Calculated properties

Formula, Space group, Case, Method, Remark, Result, experiment
roquesite (CuInS2), -, -, HSE06, -, calculated E_g (direct) 1.29 eV; mass density 4.67 g/cm3; energy above the convex hull of competing phases -80 meV atom⁻¹, "band gap = 1.53 eV (chalcopyrite), density = 4.75 g/cm³ (chalcopyrite)"
BiSbTe3, P21/m, "sheet, 1 layer", PBE+D3(BJ), -, energy of cleavage 0.46 J/m2, -
"Si: the Si(001) surface with 1 B, 1 Cl and 2 Si added, structure 4af86b", -, -, PBEsol, -, net change in energy since the start -0.63 eV, -
cubic InP, No. 216, "+2% biaxial strain in the (110) plane, other dimensions held", Vashishta (force field), -, E_strained − E_unstrained 9.931 meV atom⁻¹; mean in-plane normal stress in the tension-positive convention 2.996 GPa, -
KNO3, R3m, at 4 GPa, PBEsol+D3(BJ), -, calculated smallest direct gap 2.989 eV, -
hexagonal Y2HgZn3, No. 191, -, PBE, -, net magnetic moment μ 0.00 μB per atom, -
tetragonal YGaN2, No. 115, -2% biaxial strain in the (001) plane, PBEsol, -, ε_zz (z normal to the (001) plane) 2.610 %, -
monoclinic Rb2Nb2P2S11, No. 11, -, r2SCAN, -, ion-clamped dielectric constant (r²SCAN) 4.72, -
rhombohedral RbLaSe2, No. 166, -, PBE, -, mass density 4.57 g/cm3; energy above the convex hull of competing phases -138 meV atom⁻¹; crystal binding energy relative to isolated atoms 4.37 eV atom⁻¹, -
hexagonal MgRh6As4, No. 187, -, the RPA on formation and cohesion (on PBEsol's orbitals), from grey As, E_f (RPA) -0.56 eV atom⁻¹, -
RuB2, Fddd, -, PBE, doubtful, density of electronic states g(E) within roughly 0.2 eV on either side of the Fermi level 0.093 states/eV per atom, -
orthorhombic HfTe6Cl6, No. 57, -, r2SCAN+rVV10, -, net magnetic moment μ 0.00 μB per atom, -
cubic Cu4ICl3, No. 215, -, PBEsol, -, polycrystalline P-wave velocity 3.859 km/s; S-wave velocity of the polycrystalline material 1.595 km/s; Θ_D (elastic) 196.8 K, -
cubic RbLiBeF4, No. 216, -, r2SCAN, -, enthalpy of formation -3.30 eV atom⁻¹, -
cubic Pd, No. 225, at 10 GPa, LDA, -, density of electronic states g(E) within roughly 0.2 eV on either side of the Fermi level 2.131 states/eV per atom; avg. Fermi velocity v_F 2.970 10⁵ m/s, -
tetragonal GeSiC2, No. 115, -, LDA, -, enthalpy of formation 0.07 eV atom⁻¹, -
cubic RaCaRh2H6, No. 225, -, "phonons alone in r2SCAN, at 300 K", -, r2SCAN electron mean free path at 300 K 8.4 nm, -
graphite (C), No. 194, at 2 GPa, GFN1-xTB (tight binding), -, cell volume per atom 8.1 A^3/atom, C (P63/mmc) at ambient pressure: volume = 8.82 Å³/atom (diffraction)
TiNbC2, P-3m1, -, r2SCAN, -, lowest zone-centre optic mode frequency (negative when imaginary) 92.44 cm-1; phonon-limited basal-plane resistivity at 300 K 47.71 micro-ohm cm; e-ph resistivity at 300 K (I ∥ c) 53.66 micro-ohm cm; electron-phonon interaction constant lambda 0.988; mean free path l_e of conduction electrons at 300 K 2.954 nm, -
trigonal RbBiO3, No. 143, -, r2SCAN, -, mass density 6.08 g/cm3; energy above the convex hull of competing phases 28 meV atom⁻¹; crystal binding energy relative to isolated atoms 3.55 eV atom⁻¹, -
triclinic Al2Ge2O5(OH)4, No. 1, -, r2SCAN+rVV10, -, cell volume per atom 10.1 A^3/atom, -
Ta2BS2, P-3m1, -, PBE, -, mass density 7.88 g/cm3; energy above the convex hull of competing phases 37 meV atom⁻¹; crystal binding energy relative to isolated atoms 6.68 eV atom⁻¹; density of states at the Fermi level 0.30 per eV per atom, -
cubic Ba4Cl5F3, No. 215, -, PBEsol, doubtful: the cell and its end members may not have kept one structure, BaF2–BaCl2 mixing energy (Fm-3m endmembers as reference) 149.2 meV atom⁻¹, -
trigonal AsPSe3, No. 143, -, r2SCAN+rVV10, -, cell volume per atom 23.9 A^3/atom, -
ZnInGaO4, R3m, temperature: 300, Boltzmann equation in r2SCAN, -, "κ_l,avg (300 K, phonon BTE, r2SCAN) 22.81 W m-1 K-1; lattice thermal conductivity along the least conductive direction at 300 K (r2SCAN) 17.31 W m-1 K-1; κ_ph anisotropy (most conductive over least conductive direction) at T = 300 K in r2SCAN 1.5; mean phonon Γ/ω (r2SCAN, 300 K) 1.4 %; coherence fraction κ_C/(κ_P + κ_C) at 300 K from r2SCAN BTE calculations 1 %", -
BN, Fmm2, -, rev-vdW-DF2, -, cell volume per atom 9.0 A^3/atom, BN (F-43m): volume = 5.91 Å³/atom (diffraction)
cubic Eu3TlO, No. 221, -, r2SCAN, -, mass density 8.79 g/cm3; energy above the convex hull of competing phases -25 meV atom⁻¹; crystal binding energy relative to isolated atoms 3.78 eV atom⁻¹; density of states at the Fermi level 1.48 per eV per atom, -
tetragonal CdMn3S4, No. 121, -, r2SCAN, -, net magnetic moment μ 0.00 μB per atom, -
orthorhombic LaYAl2O6, No. 31, -, r2SCAN, -, mass density 5.92 g/cm3; energy above the convex hull of competing phases 25 meV atom⁻¹; crystal binding energy relative to isolated atoms 6.83 eV atom⁻¹, -
tetragonal RbFe2F7, No. 123, -, r2SCAN+U, -, mass density 3.34 g/cm3; energy above the convex hull of competing phases 56 meV atom⁻¹, -
Lu2CdZn, Fm-3m, -, "phonons alone in r2SCAN, at 300 K", -, r2SCAN electron mean free path at 300 K 6.8 nm, -
YSiH, Cmcm, -, r2SCAN, -, calculated E_g 0.00 eV, -